Within HSE, CrRu2Rh6 (C2/m) (-1.2% biaxial strain in the (001) plane) is found to have a volume per atom of 13.0 Å³ per atom. Within GGA-PBEsol, Tl2MnF4 (I4/mmm, tetragonal) is found to have a volume per atom of 17.3 Å³ per atom. Within MACE-MPA-0 (machine-learned potential), ordered V2In0.5Ga0.5C (P-6m2, hexagonal) ((1+1) SL) is found to have a volume per atom of 12.7 Å³ per atom. Within r²SCAN, Ni2CuZn (P4/mmm) is found to have a volume per atom of 11.2 Å³ per atom. Within r²SCAN, MgFe2Mo2O8Cl2 (C2/m) is found to have a volume per atom of 16.4 Å³ per atom. Ni2PdPt8 (C2/m, monoclinic) was studied in r²SCAN, where its volume per atom equals 14.6 Å³ per atom. CuMnVI6 (P-1, triclinic) was studied in r2SCAN+U+rVV10, where its volume per atom equals 34.0 Å³ per atom. Experimentally, BeO (P63mc) has a volume of 6.90 Å³/atom (diffraction). Within GGA-PBEsol, wurtzite beryllia is found to have a volume per atom of 6.9 Å³ per atom. La2ZnPdO6 (R-3, rhombohedral) was studied in r²SCAN, where its volume per atom equals 12.4 Å³ per atom. In experiments on SbAs (R-3m), the volume is 25.35 Å³/atom (diffraction). Within r2SCAN+rVV10, antimony arsenide (R3m, rhombohedral) is found to have a volume per atom of 25.9 Å³ per atom. FeIr3 (P4/mmm) (+3.6% biaxial strain in the (110) plane) was studied in GGA-PBEsol, where its volume per atom equals 14.1 Å³ per atom. Within r2SCAN-L, B2 IrAl (Pm-3m, cubic) (+2.25% biaxial strain parallel to (110)) is found to have a volume per atom of 13.9 Å³ per atom. Within PET-OMat-S (machine-learned potential), NbW4RuC6 (P-6m2, hexagonal) is found to have a volume per atom of 10.6 Å³ per atom. Sr8RhCu2 (C2/m, monoclinic) was studied in r2SCAN+rVV10, where its volume per atom equals 41.9 Å³ per atom. Within r2SCAN+rVV10, Br2Cl (Cmcm, orthorhombic) is found to have a volume per atom of 30.5 Å³ per atom. Experiment gives Cu2ZnSnSe4 (I-42m) a volume of 22.93 Å³/atom (diffraction). Cu2ZnSnSe4 (P-42m) was studied in GGA-PBEsol, where its volume per atom equals 22.7 Å³ per atom. Within r²SCAN, Ni5ZnGa2 (Cmmm) is found to have a volume per atom of 11.4 Å³ per atom. When Zn2SiO4 (R-3) is measured, the volume is 12.46 Å³/atom (diffraction). Zn2SiO4 (Fd-3m) was studied in r²SCAN, where its volume per atom equals 9.6 Å³ per atom. As measured, BiVO4 (Pbcn) has a volume of 13.46 Å³/atom (diffraction). tetragonal scheelite bismuth orthovanadate was studied in r2SCAN+D4, where its volume per atom equals 12.6 Å³ per atom. Within r²SCAN, HfAuZn2 (Cmcm, orthorhombic) is found to have a volume per atom of 16.7 Å³ per atom. LiFeBr4 (I-4, tetragonal) was studied in HSE, where its volume per atom equals 34.9 Å³ per atom. La4Cu (I4/m, tetragonal) was studied in r²SCAN, where its volume per atom equals 32.7 Å³ per atom. Within r²SCAN, Li2PdH3 (Cmmm) is found to have a volume per atom of 7.8 Å³ per atom. Within r²SCAN, V2GaC MAX phase (+1.5% biaxial strain parallel to (0001)) is found to have a volume per atom of 12.0 Å³ per atom.